First-principles data

Formula & Symmetry & System & Method & Atomic volume [Å³ per atom] & observed \\
\hline
PbTe2 & Pa-3 & - & GGA-PBEsol & 37.0 & - \\
PtRu & Pmma & - & HSE06 & 14.2 & - \\
Ir2SbAsS2 & P2_1 & - & GGA-PBEsol & 17.1 & - \\
orthorhombic calcium zirconate & - & - & r²SCAN & 12.9 & volume 12.87 Å³/atom (diffraction) \\
Fe2B7 & Pbam & - & r²SCAN & 7.2 & - \\
Al3RhMg2 & R-3m & - & r²SCAN+SOC & 16.6 & - \\
HfInS2 & R3m & - & r²SCAN & 23.7 & - \\
PtAg5 & Pmmm & - & HSE06 & 17.1 & - \\
Zn4Cu4Ca3 & I-43m & - & r²SCAN & 18.9 & - \\
NbMgLaCaO6 & Cm & - & r²SCAN & 12.3 & - \\
Cd8IrCu3 & Pm-3m & - & HISS & 20.9 & - \\
Ni2Pd3Cu & P4/mmm & - & r²SCAN & 13.0 & - \\
TiAg2Sb & P4/mmm & - & HSE06 & 18.5 & - \\
Au4Ac2La2Ba & Immm & - & r²SCAN & 32.9 & - \\
NpO2Br & P21/m & - & r²SCAN+rVV10 & 20.3 & - \\
Pt3Zr2Hf & Immm & - & PET-MAD-S 1.6 (machine-learned potential) & 19.0 & - \\
AuLi3S2 & Ibam & - & r²SCAN+rVV10 & 16.8 & volume 17.04 Å³/atom (153 K, diffraction) \\
Zr2Pt2Te3Se5 & Pm & - & rev-vdW-DF2 & 25.0 & - \\
D024 Pt3Ti & - & +1% (10-10) biaxial strain & r²SCAN & 15.3 & unstrained Pt3Ti (P-3m1): volume 14.61 Å³/atom (diffraction) \\
AuScGeO5 & P212121 & - & r²SCAN & 11.5 & - \\
Ge0.875Ag0.125S & Pnma & random solid solution & r²SCAN+rVV10 & 20.6 & - \\
rubidium metaborate & R-3c & - & r²SCAN & 16.1 & volume 16.12 Å³/atom (293 K, diffraction) \\
K2CoV2O7 & P-421m & - & r²SCAN+U & 16.6 & - \\
RuSnMnO6 & P4_2nm & - & r²SCAN+U & 10.7 & - \\
Mo6W3Nb2 & C2/m & - & r²SCAN & 16.1 & - \\
cubic lutetium oxide & - & - & r²SCANh & 13.9 & volume 14.04 Å³/atom (diffraction) \\
Pd3Rh & Cmmm & - & MS0 & 14.3 & - \\
U3Si & I4/mmm & - & GGA-PBEsol & 18.4 & U3Si (Pm-3m): volume 20.52 Å³/atom (diffraction) \\
delafossite CuScO2 & R-3m & - & PBEsol+U & 12.7 & volume 12.75 Å³/atom (diffraction) \\
Nb2SnTlS4 & P-6m2 & - & r²SCAN+rVV10 & 20.6 & - \\
Pt2Al & Pnma & -2.4% biaxial strain in the (010) plane & r²SCAN & 14.3 & - \\
In4ZnTi5 & P4/mmm & - & r²SCAN & 18.3 & - \\